Calculated properties

crystal	symmetry	system	experiment	theory	remark	result
ScS (100) on a Cr2AlC (0001) substrate	-	-	-	r²SCAN+rVV10	-	interfacial work of separation 2.59 J/m²; shortest nearest-neighbor distance across the interface 2.31 Å; contact potential difference V_CPD -1.91 eV
Hg3Cd2Se5	R3m	-	-	r2SCAN meta-GGA	-	mass density 6.928 g/cm3; average nearest-neighbor distance 2.667 Å; unit-cell edge length a 4.362 Å; lattice parameter c 53.31 Å; mean distance between the cadmium site and the 4 closest atoms 2.661 Å
F-43m AgI(110) on P-4m2 HgCdTe2(100) [zincblende (110)], fit 4	-	-	-	HSE06 hybrid DFT	this method missed its lab check	barrier height for holes going from the film to the substrate -0.20 eV; barrier height for electrons going from the substrate to the film 1.62 eV
wurtzite BeSe	P63mc, hexagonal	substitutional Li on the Be site	-	HSE06 hybrid DFT	further charges may be stable	(1-/0) level relative to the valence band maximum 0.19 eV; (1-/0) level's depth below the conduction band minimum 3.93 eV
GeH2K3NO3	P-1, triclinic	-	-	r2SCAN meta-GGA	-	nearest-neighbour N–H distance 1.03 Å; nearest-neighbour Ge–O distance 1.75 Å; nearest-neighbour K–O distance 2.62 Å
As4CuNi3Sr2	P-4m2, tetragonal	-	-	r2SCAN meta-GGA	-	L* 66; redness (a*) 17; color parameter b* 15; CIELAB chroma 23
orthorhombic SrZrO3 (010) on a GaAs (100) substrate, fit 2	-	-	-	r²SCAN+rVV10	-	interfacial work of separation 1.33 J/m²; shortest nearest-neighbor distance across the interface 1.88 Å; interfacial dipole -0.832 eV
Cu2CdGeTe2S2	C2	electrons	-	r²SCAN+SOC	The undoped crystal's own electrons and holes change the coefficient by 10 μV/K or more up to 10¹⁸ per cm³ at 600 K and up to 10¹⁹ at 900 K, and the second set's often at heavier doping and lower temperature too. Those values hang on the gap, and on giving electrons and holes the same relaxation time. r2SCAN usually makes a gap too narrow. HSE06 gives these bands a gap of 0.97 eV	thermopower at 600 K for a doping level of 1e+18 cm⁻³ -302 μV K⁻¹; thermopower at 600 K for a doping level of 1e+19 cm⁻³ -186 μV K⁻¹; thermopower at 600 K for a doping level of 1e+20 cm⁻³ -117 μV K⁻¹
La4ZnSn3	Pmm2	-	-	r2SCAN meta-GGA	metallic, and in good metals electrons carry most of the heat	Pugh's ratio B/G 1.82; longitudinal speed of sound 3.85 km s⁻¹; transverse acoustic velocity 2.17 km s⁻¹; average speed of sound 2.41 km s⁻¹; Debye temperature 228 K; minimum lattice contribution to the thermal conductivity 0.46 W/m·K
Zr2TiNi	P4mm	-	-	r2SCAN meta-GGA	-	stiffness coefficient c11 189 GPa; stiffness coefficient c12 72.6 GPa; stiffness coefficient c13 101 GPa; stiffness coefficient c33 137 GPa; stiffness coefficient c44 44.4 GPa; stiffness coefficient c66 35.5 GPa
H2MnO8S2	P21/c, monoclinic	-	-	r²SCAN+U and HSE06	-	static dielectric constant ε_0 5
Bi3P	R3m, rhombohedral	-	-	r²SCAN+rVV10	-	N(E_F) 0.094 per eV per atom
LuO9P3	Cc, monoclinic	-	-	r2SCAN meta-GGA	-	maximum polar-mode LO frequency ω_LO 1332 1/cm
CuBS2 (101)/CuInSe2 (101) heterojunction, fit 2	-	-	-	r²SCAN+rVV10 with HSE06 band edges	-	barrier height for holes going from the film to the substrate -0.0956 eV; barrier height for electrons going from the substrate to the film 1.90 eV
AlB2-type B2Nb	P6/mmm, hexagonal	-	Young's modulus 637 GPa (ε, AlB2 type)	GGA-PBEsol	-	electronic density of states near the Fermi level (within about 0.4 eV) 0.336 states/eV per atom; G_VRH 216.8 GPa; E_VRH 524.9 GPa; second-order elastic constant C11 615.4 GPa; second-order elastic constant C12 124.6 GPa; second-order elastic constant C13 196.6 GPa
AlGeTe3	R-3, rhombohedral	-	-	Meep, on r²SCAN with the gap of HSE06	-	polarization extinction ratio (PER) of the wire grid at 193 nm 22.1 dB; transmittance of the wire-grid polariser at a wavelength of 193 nm 34 %
HfIrMgRu	F-43m, cubic	-	-	r2SCAN meta-GGA	-	computed band-gap energy 0.0 eV
NTm	Fm-3m, cubic	-	density 10.84 g/cm³ (NaCl type)	r2SCAN meta-GGA	-	mass density 11.11 g/cm3
Pt6Si5	P21/m, monoclinic	(100)-oriented surface	-	r2SCAN meta-GGA	-	vacuum work function 4.6 eV
HfIrGa5	P4/mmm	-	-	r2SCAN meta-GGA	-	stiffness coefficient c11 205 GPa; stiffness coefficient c12 62.8 GPa; stiffness coefficient c13 99.6 GPa; stiffness coefficient c33 209 GPa; stiffness coefficient c44 45.7 GPa; stiffness coefficient c66 33.0 GPa
SrMgIrGe2	I-4m2	-	-	r2SCAN meta-GGA	-	optical dielectric constant (real part, 633 nm) 5.3; imaginary dielectric function ε_2(633 nm) 11
GaLiTe2	P3m1, trigonal	-	-	r²SCAN+rVV10 with the gap of HSE06, with independent particles	-	film extinction coefficient at 248 nm 1.45; n (film, λ = 248 nm) 2.34
Pb3Sr	Pm-3m, cubic	-	Pb3Sr (P4/mmm): volume 30.84 Å³/atom (diffraction)	r2SCAN meta-GGA	-	cell volume per atom 31 A^3/atom
TaVSi	P-62m	-	-	r2SCAN meta-GGA	-	N(E_F) 0.24 per eV per atom
ordered AlP0.2Sb0.8	R3m, rhombohedral	+1.5% (0001) biaxial strain	-	r2SCAN meta-GGA	-	cell volume per atom 28 A^3/atom
AuCaSnZn2	I4mm, tetragonal	-	-	r2SCAN meta-GGA	-	average volume of calcium atoms by Bader partitioning 15.0 Å^3; average volume of gold atoms by Bader partitioning 28.6 Å^3; average volume of zinc atoms by Bader partitioning 16.9 Å^3; average volume of tin atoms by Bader partitioning 29.9 Å^3
AlMn5	Cmmm, orthorhombic	-	-	r2SCAN meta-GGA	-	Mn–Mn nearest-neighbor distance 2.60 Å; nearest-neighbour Mn–Al distance 2.68 Å
La2YRh	Cmcm	-	-	r2SCAN meta-GGA	-	computed band-gap energy 0.0 eV
PbSnTe2	R3m, rhombohedral	-	Pb0.50Sn0.50Te (alloy, NaCl structure, Fm-3m): Debye temperature 181.7 K (from elastic constants, from room-temperature elastic constants)	r²SCAN+rVV10	-	Pugh's ratio B/G 2.01; longitudinal speed of sound 2.62 km s⁻¹; transverse acoustic velocity 1.43 km s⁻¹; average speed of sound 1.59 km s⁻¹; Debye temperature 146 K; minimum lattice contribution to the thermal conductivity 0.29 W/m·K
BaTe4Y2	Pnma, orthorhombic	antisite Ba on the Y sublattice, 4c site (0.06, 0.25, 0.39)	-	HSE06 hybrid DFT	-	(1-/0) level relative to the valence band maximum 0.03 eV; (1-/0) level's depth below the conduction band minimum 1.38 eV
AuGaLa6	I4/mmm, tetragonal	-	-	r2SCAN meta-GGA	-	N(E_F) 0.97 per eV per atom
γ-BeLi2O4Si	-	temperature: 300 K	-	r2SCAN meta-GGA	-	lattice thermal conductivity along the a axis within a single 100 nm grain 7.3 W/m·K; κ_L along b in a single 100 nm grain 7.6 W/m·K; c-axis κ_ph within one 100 nm crystallite 11 W/m·K